Calculated properties

Compound & Symmetry & Case & experimental value & Theory & Remark & Result \\
\hline
hexagonal intermetallic TaCoRu & P6₃/mmc, hexagonal & - & - & DFT-r2SCAN & - & L* 81; CIE a* -2; b* 3; CIELAB chroma 4 \\
trigonal scandium aluminum silicide (ScAl₂Si₂) & P3̄m1, trigonal & - & - & PET-MAD-S 1.6 (machine-learned potential) & - & lowest ω_opt(Γ) (< 0 if imaginary) 164.6 cm-1 \\
rhombohedral intermetallic Sc₃NbAl₈ & R3m, rhombohedral & - & - & DFT-r2SCAN & metallic, and in good metals electrons carry most of the heat & Pugh ratio (K/G) 1.17; speed of longitudinal sound waves 8.07 km/s; speed of sound (transverse waves) 5.10 km/s; mean sound speed 5.61 km/s; Debye temperature 646 K; theoretical minimum κL 1.5 W/m-K \\
rhombohedral bismuth antimonide (Bi₂Sb) & R3̄m, rhombohedral & - & - & r2SCAN+rVV10 & - & formation energy from the elements 0.0 eV per atom \\
rhombohedral Mn₃TeO₆ & R3̄, rhombohedral & - & - & r2SCAN+U and HSE06 & - & total (electronic + ionic) dielectric constant 12 \\
Zn3Ta2O8 & C2/c & - & - & r2SCAN + SOC & - & spin-orbit-induced spin splitting in the valence band 0.00 meV; valence-band spin-splitting strength αv 0.00 eV Å; conduction-band spin splitting 0.00 meV; SOC-induced spin-splitting parameter α (conduction band) 0.00 eV Å \\
AuRhTe4 & P2/m & - & - & r2SCAN+rVV10 & - & optical reflectivity R at 450 nm 53 %; optical reflectivity R at 550 nm 58 %; optical reflectivity R at 633 nm 56 %; optical reflectivity R at 650 nm 55 % \\
trigonal intermetallic Sc₃Zr₄Tc₁₆Al & P3m1, trigonal & spin-orbit: if heavy & - & r2SCAN with the coupling to phonons & - & γ (r2SCAN, with SOC correction if any) 115.28 mJ/(mol K²) \\
monoclinic calcium manganese oxide (CaMn₄O₈) & C2/m, monoclinic & - & - & DFT-HSE06 & - & maximum absolute site-projected moment within Mn spheres 3.34 μ_B \\
tetragonal barium palladium oxide (BaPdO₂) & P4/mmm, tetragonal & - & - & DFT-r2SCAN & - & optical reflectivity R at 450 nm 20 %; optical reflectivity R at 550 nm 15 %; optical reflectivity R at 633 nm 12 %; optical reflectivity R at 650 nm 14 % \\
orthorhombic SrAlB₃O₇ & Cmme, orthorhombic & - & - & DFT-r2SCAN & without LO-TO splitting & maximum zone-center phonon frequency (no LO-TO splitting) 1227 cm-1 \\
orthorhombic NaY(SeO₃)₂ & Pna2₁, orthorhombic & - & volume 14.68 Å³/atom (diffraction) & DFT-r2SCAN & - & atomic volume 15 Å3/atom \\
monoclinic strontium lanthanum chloride (SrLaCl₅) & C2/c, monoclinic & - & - & DFT-HSE06 & - & calculated Eg (direct) 5.59 eV \\
orthorhombic intermetallic HgCdZn & Ama2, orthorhombic & - & - & r2SCAN+rVV10 & - & spin polarization of the current (negative for minority spin) 0.00 %; root mean square Fermi velocity 13.83 10⁵ m/s; minimum plasma frequency over all directions 7.07 eV; product of bulk resistivity and electron mean free path 13.5 10⁻¹⁶ Ω m²; ρ0λ along the optimal transport axis 12.9 10⁻¹⁶ Ω m²; (ρλ)_max (worst axis) 14.6 10⁻¹⁶ Ω m² \\
monoclinic Pb₃(PO₄)₂ & C2/c, monoclinic & - & - & r2SCANh & - & reaction energy for loss of solid PbO 0.85 eV per formula unit of PbO \\
orthorhombic uranium tungsten carbide (UWC₂) & Pnma, orthorhombic & - & - & DFT-r2SCAN & - & shear modulus G 154 GPa; tensile modulus 384 GPa \\
hexagonal barium cobalt nickel antimonide (Ba₂CoNiSb₂) & P6̄m2, hexagonal & - & - & DFT-r2SCAN & doubtful & atomic volume 29 Å3/atom \\
monoclinic intermetallic Mg₃Ag₄Ga₄ & C2/m, monoclinic & - & - & DFT-r2SCAN & - & Drude plasma frequency 5.72 eV; rms Fermi velocity ⟨v_F²⟩^(1/2) 8.45 ×10⁵ m/s; ρλ 13.9 ×10⁻¹⁶ Ω m²; ωp,min 4.62 eV; maximum plasma frequency 6.42 eV; ρ0λ along the best axis 11.6 ×10⁻¹⁶ Ω m² \\
ZnGaAl2 & P4/mmm & - & - & DFT-r2SCAN & - & Drude plasma frequency 11.87 eV; rms Fermi velocity ⟨v_F²⟩^(1/2) 16.0 ×10⁵ m/s; ρλ 5.85 ×10⁻¹⁶ Ω m²; ωp,min 11.74 eV; maximum plasma frequency 12.12 eV; ρ0λ along the best axis 5.60 ×10⁻¹⁶ Ω m² \\
tetragonal magnesium tin oxide (MgSn₇O₈) & I4mm, tetragonal & Bi_Sn (site 4 of 7), 1 in 14 & - & r2SCAN+D3(BJ) & - & a 3.797 Å; lattice parameter c 37.32 Å; mean distance between the dopant and its 4 nearest neighbours 2.247 Å; lattice volume change on a per-atom basis -2.037 % \\
rhombohedral ordered Mg₀.₄Cd₀.₆Se & R3̄m, rhombohedral & +3.6% shear strain between [1-100] and [11-20] & - & DFT-PBEsol & - & lowest ω_opt(Γ) (< 0 if imaginary) 29.29 cm-1 \\
CsKPoO3 & P-3m1 & - & - & DFT-r2SCAN & - & mh* (ab plane) 22 m0; mh* along c 1.8 m0 \\
trigonal gallium aluminum arsenide (GaAl₂As₃) & P3m1, trigonal & Ge_As (next to 1 Al and 3 Ga), 1 in 12 & - & DFT-HSE06 & - & calculated width of the largest electronic gap close to EF 1.489 eV; calculated energy of the lowest unoccupied state relative to the highest occupied state 0.000 eV \\
orthorhombic PtP₂O₆ & Pmna, orthorhombic & C_O, site 4g at 0.25 0.35 0.25 & - & r2SCAN with HSE06 band edges & further charges may be stable & transition level ε(0/1-) measured from the VBM 1.99 eV; transition level ε(0/1-) measured down from the CBM 2.40 eV; transition level ε(1-/2-) measured from the VBM 3.59 eV; transition level ε(1-/2-) measured down from the CBM 0.80 eV \\